Simulation summary

P substituting for As at the In0.5Al0.5As/In0.5Ga0.5As(001) heterointerface, 0.72×10¹⁴ cm⁻² | r²SCAN | E(solute at interface) − E(solute in bulk In0.5Ga0.5As) -0.06 eV | E(solute at interface) − E(solute in bulk In0.5Al0.5As) 0.00 eV | change in the band offsets of In0.5Al0.5As relative to In0.5Ga0.5As 0.00 eV
CuHS [P21, #4] | r²SCAN+rVV10 | electron effective mass 0.46 m0
SrCaGa2 [Cmcm] | r²SCAN | real dielectric function ε_1(633 nm) -3.8 | imaginary part of the relative permittivity at 633 nm 15
Sr2YNbO6 [Pn-3] | r²SCAN | calculated E_g (direct) 3.75 eV; vs lab value: Sr2YNbO6 (P21/c): band gap = 3.9 eV (powder, diffuse reflectance)
TaNb2Co9 [R-3m], (0001) surface, 12.3 Å film | SOGGA | DOS within ~0.2 eV of E_F 0.964 states/eV per atom | spin polarization P close to the Fermi level -33.83 % | maximum spin magnetic moment on a single atom 1.056 Bohr magnetons
La2Rh3RuSi4 [P-4m2, #115] | r²SCAN | R(450 nm) 42 % | R(550 nm) 43 % | R(633 nm) 46 % | R(650 nm) 48 %
Zn0.125Mg0.875S0.5Se0.5/GaAs interface, coherently strained to (110)-oriented GaAs | HSE06 with spin–orbit coupling | barrier height for holes going from Zn0.125Mg0.875S0.5Se0.5 to GaAs -1.947 eV | calculated energy gap of Zn0.125Mg0.875S0.5Se0.5 3.655 eV | calculated energy gap of GaAs 1.304 eV
AsLa5Pd2 [I4/mcm, #140] | r²SCAN | Fermi-level DOS projected onto La 5d orbitals (per eV per La atom) 1.23 | Fermi-level DOS projected onto La 4f orbitals (per eV per La atom) 0.13 | Fermi-level DOS projected onto Pd 4d orbitals (per eV per Pd atom) 0.22 | Fermi-level DOS projected onto As 4s orbitals (per eV per As atom) 0.031 | Fermi-level DOS projected onto As 4p orbitals (per eV per As atom) 0.15
Cd3O8Si2Sn [C2/m, #12], lattice fixed to that of Mg3SnSi2O8 | HSE06 | calculated minimum direct energy gap 2.816 eV | median photon energy hν for optical transitions 10.01 eV
Nb3Mo2CrC5N [Cm] | PBEsol (remark: not the ground state) | atomic volume 10.5 Å3/atom
SbTl3 [Pm-3m, #221] | r²SCAN | atomic volume 30.3 Å3/atom
NiO7S2 [P-1, #2] | PBEsol | net spin moment 0.20 μB/atom